Ca<sub>5</sub>Zn<sub>2</sub>Bi [I4/mcm] by r²SCAN → shear elastic modulus 14.5 GPa, elastic modulus (E) 37.7 GPa, Poisson's ratio 0.30, density ρ 3.72 g cm⁻³, B 31.2 GPa, universal anisotropy index A^U 2.0
SrCaPdAl [R3m] by r²SCAN+rVV10 (remark: metallic, and in good metals electrons carry most of the heat) → K/G 3.81, v<sub>l</sub> 3.29 km/s, transverse sound velocity 1.45 km/s, mean acoustic wave velocity 1.64 km/s, Debye characteristic temperature 154 K, minimum lattice thermal conductivity 0.35 W/mK
Au<sub>2</sub>NbSe [R-3m] by HSE → ΔE<sub>f</sub> 0.4 eV per atom
SrMg<sub>6</sub>Cu<sub>2</sub> [P4/mmm] by r²SCAN → EFG V<sub>zz</sub> (Sr) 2.93 ×10²¹ V/m², (V<sub>xx</sub> − V<sub>yy</sub>)/V<sub>zz</sub> at the Sr site 0.00, Sr quadrupolar coupling magnitude 21.6 MHz, frequency of the uppermost Sr NQR line 3.61 MHz, EFG V<sub>zz</sub> (Cu) -1.78 ×10²¹ V/m², (V<sub>xx</sub> − V<sub>yy</sub>)/V<sub>zz</sub> at the Cu site 0.00
BaAuSeF [Cmme] by r²SCAN → nearest-neighbour bond length d(Au–Se) 2.46 Å, nearest-neighbour bond length d(Ba–F) 2.67 Å
magnesium sulfide (100)/zirconium oxysulfide (100) by r²SCAN+rVV10 with HSE06 band edges → barrier height for holes going from MgS to ZrOS -0.153 eV, barrier height for electrons going from ZrOS to MgS 0.200 eV
AgBS<sub>2</sub> [R3c] by r²SCAN → upper-bound estimate of the polarization reversal barrier E<sub>b</sub> 81.5 meV/atom, upper bound to the double-well depth of the polar distortion 38.1 meV/atom, ideal polarisation reversal field (upper limit) 80.2 MV/cm, E<sub>nonpolar</sub> − E<sub>polar</sub> 81.5 meV/atom
P2Rb3S8Sm [P2_1] by r²SCAN+rVV10 → elastic stiffness C46 1.9 GPa
BaP<sub>3</sub> [C2/m] by r²SCAN+rVV10 → splitting of the top two valence bands 0.30 eV
CaRu4As12 [Im-3] by r²SCAN → imaginary part of the interband dielectric function at 3 eV 22, imaginary part of the interband dielectric function at 5 eV 13
Sn<sub>4</sub>CdSeTe<sub>4</sub> [R3m], on the lattice of Sn4GeSeTe4 by SevenNet-0 (machine-learned potential) (remark: without LO-TO splitting) → ω<sub>max</sub>(Γ) 151 cm^-1
LaAlTeSe [Pm], 3 + 3 superlattice by r²SCAN → bulk elastic modulus 54 GPa
MgCdGe<sub>2</sub>P<sub>4</sub> [I-4], holes in the valence band by r²SCAN with spin–orbit coupling → 900 K Seebeck coefficient when doped to 1e+18 carriers per cubic centimeter 709 uV/K, 900 K Seebeck coefficient when doped to 1e+19 carriers per cubic centimeter 511 uV/K, 900 K Seebeck coefficient when doped to 1e+20 carriers per cubic centimeter 319 uV/K, 900 K Seebeck coefficient when doped to 1e+21 carriers per cubic centimeter 152 uV/K
Cd2Ge2AsP3 [C2] by r²SCAN → linear strain along a (%) per 1% increase in volume 0.36, percentage b-axis strain at 1% volumetric strain 0.31, % change in c per 1% change in cell volume 0.31
thallium indium uranium bromide TlIn2UBr8 [P2/m] by r²SCAN+rVV10 → ΔE<sub>f</sub> -1.1 eV per atom
rock-salt SrSe [Fm-3m], on the r2SCAN+rVV10 structure by G0W0 from r²SCAN → calculated minimum direct band gap 4.62 eV; vs lab value: smallest direct gap 4.47 eV (NaCl structure, 2 K, at X)
LaCO<sub>3</sub>F [P-62m], +2.4% shear strain between [0001] and [11-20] by r²SCAN+D4 → mean electronic dielectric constant ε<sub>∞</sub> 3.103, directionally averaged long-wavelength refractive index 1.761
SrCaYRuO<sub>6</sub> [Pc] by r²SCAN → bulk elastic modulus 150 GPa
TaBiO<sub>5</sub> [C2/c] by GGA-PBEsol → directionally averaged hole effective mass (harmonic mean) 2.619 mₑ
Ba3Ga3TaSi2O14 [P321] by r²SCAN → EFG V<sub>zz</sub> (Si) -2.35 ×10²¹ V/m², (V<sub>xx</sub> − V<sub>yy</sub>)/V<sub>zz</sub> at the Si site 0.00
orthorhombic AgCNS, Au<sub>Ag</sub> defect, 1 in 8 by GW (G0W0 from r²SCAN) → calculated maximum bandgap in the neighbourhood of the Fermi energy 4.063 eV, calculated HOMO-LUMO gap 4.063 eV; vs lab value: AgCNS (C2/c): band gap 3.4 eV (powder, nanostructure, diffuse reflectance)
KSnMoF<sub>6</sub> [P3] by r²SCAN+U shifted to the HSE06 gap → ordinary-ray index of refraction at a wavelength of 589 nm 1.76, refractive index n<sub>c</sub> at 589 nm 1.68
Ga3AlN4 [Cm] by r²SCAN → upper-bound estimate of the polarization reversal barrier E<sub>b</sub> 497 meV/atom, ideal polarisation reversal field (upper limit) 192 MV/cm, E<sub>nonpolar</sub> − E<sub>polar</sub> 416 meV/atom
I<sub>2</sub>Cl [P1] by r²SCAN+D3(BJ) → volume 40 Å³ per atom
SrRh<sub>2</sub>(SeO<sub>3</sub>)<sub>4</sub> [P2/m] by r²SCAN → r.m.s. amplitude of vibration of strontium parallel to the a axis at 298 K 0.086 Å, rms displacement u<sub>rms</sub> of Sr along [010] at T = 298 K 0.100 Å, rms thermal displacement of Sr atoms parallel to c at 298 K 0.088 Å, r.m.s. amplitude of vibration of rhodium parallel to the a axis at 298 K 0.071 Å, rms displacement u<sub>rms</sub> of Rh along [010] at T = 298 K 0.061 Å, rms thermal displacement of Rh atoms parallel to c at 298 K 0.073 Å
La<sub>2</sub>Cu [R-3m] by HSEsol → DOS within ~0.2 eV of E<sub>F</sub> 1.052 states/eV per atom, average v<sub>F</sub> 3.814 10⁵ m/s
CdBeSe<sub>2</sub> [Pna2<sub>1</sub>], n-type conduction by r²SCAN with spin–orbit coupling → 900 K Seebeck coefficient when doped to 1e+18 carriers per cubic centimeter -432 uV/K, 900 K Seebeck coefficient when doped to 1e+19 carriers per cubic centimeter -241 uV/K, 900 K Seebeck coefficient when doped to 1e+20 carriers per cubic centimeter -91 uV/K
CoCuAl<sub>2</sub> [Imm2] by optB88-vdW → calculated energy band gap 0.0 eV
BaAgAs [P6<sub>3</sub>/mmc], C<sub>As</sub> defect by HSE → (0/-) level relative to the valence band maximum 0.00 eV, (0/-) level's depth below the conduction band minimum 0.69 eV
Pb5Au2O8 [I4/mmm], on the lattice of Ba5Au2O8 by HSE12s → calculated energy band gap 1.0 eV
Ca<sub>2</sub>Cu<sub>3</sub>AgGa<sub>4</sub> [P-4m2] by r²SCAN → CIE L* 90, CIELAB a* -2, b* value 7, CIELAB chroma 7
CaTcF<sub>6</sub> [P312] by r²SCAN → E<sub>hull</sub> 6 meV/atom, cohesive energy (E<sub>coh</sub>) 4.85 eV per atom, density ρ 3.55 g cm⁻³